NaYSe2 [R-3m] | GGA-PBEsol | bulk modulus 41 GPa
B2 Er1 Fe2 [I4/mmm, No. 139], without spin polarization | GGA-PBE | bulk modulus 121 GPa
ordered Al0.5In0.5N [Cm, No. 8] | PET-OMAD-S (machine-learned potential) | bulk modulus 161 GPa
chalcopyrite CuInSe2 | PET-OMAD-S (machine-learned potential) | bulk modulus 60 GPa [lab value: bulk modulus = 53.6 GPa (chalcopyrite)]
cristobalite-type BAsO4 [I-4, No. 82], +1.5% biaxial strain parallel to (001) | GGA-PBEsol | bulk modulus 50 GPa [lab value: BAsO4 (I-4): bulk modulus = 49 GPa (powder, high-pressure X-ray diffraction)]
ordered InP0.75As0.25 [P-4m2, No. 115] | GGA-PBEsol | bulk modulus 64 GPa
Ge1 La1 Pt1 [I41md, No. 109] | r²SCAN | bulk modulus 108 GPa [lab value: bulk modulus = 144 GPa (tetragonal, non-centrosymmetric ordered alpha-ThSi2 type, 300 K, high-pressure synchrotron powder XRD)]
Cs2 Se3 Tl4 [P-1, No. 2] | r2SCAN+rVV10 | bulk modulus 17 GPa
beta-Li3Sb | PET-OMAD-S (machine-learned potential) | bulk modulus 33 GPa
CaCl2 [Fm-3m] | GGA-PBEsol | bulk modulus 44 GPa
Mg2NiAgSb2 [P-4m2] | PET-OMAD-S (machine-learned potential) | bulk modulus 72 GPa
Al1 Re2 Ru2 V3 [R-3m, No. 166] | r²SCAN | bulk modulus 274 GPa